First-principles data

formula  symmetry  case  method  result  measured
ZnB2O4  I-4  compare: mixture  LDA  volume in LDA 8.04 Å³ per atom; formation energy in LDA -2.470 eV per atom  -
Hf3Ni3Sb4  I-43d, No. 220  compare: mixture  LDA  volume in LDA 17.63 Å³ per atom; formation energy in LDA -0.646 eV per atom  -
SrPd2Zn2  I4/mmm, No. 139  compare: mixture  LDA  volume in LDA 18.69 Å³ per atom; formation energy in LDA -0.520 eV per atom  -
Y3Fe2Al3O12 garnet  -  compare: mixture  LDA  volume in LDA 10.89 Å³ per atom; formation energy in LDA -3.084 eV per atom; largest moment on an atom in LDA 3.76 μB  -
Co3B  Pnma  compare: mixture  LDA  volume in LDA 8.73 Å³ per atom; formation energy in LDA -0.240 eV per atom; largest moment on an atom in LDA 1.06 μB  volume = 9.54 Å³/atom (diffraction)
Cr5As3  Pnma, No. 62  compare: mixture  LDA  volume in LDA 12.44 Å³ per atom; formation energy in LDA -0.064 eV per atom; largest moment on an atom in LDA 1.10 μB  -
Li4SnS4  I-4  compare: structure  LDA  volume in LDA 19.46 Å³ per atom; formation energy in LDA -1.052 eV per atom  -
In2Sn7  R-3m, No. 166  compare: mixture  LDA  volume in LDA 25.79 Å³ per atom; formation energy in LDA -0.001 eV per atom  -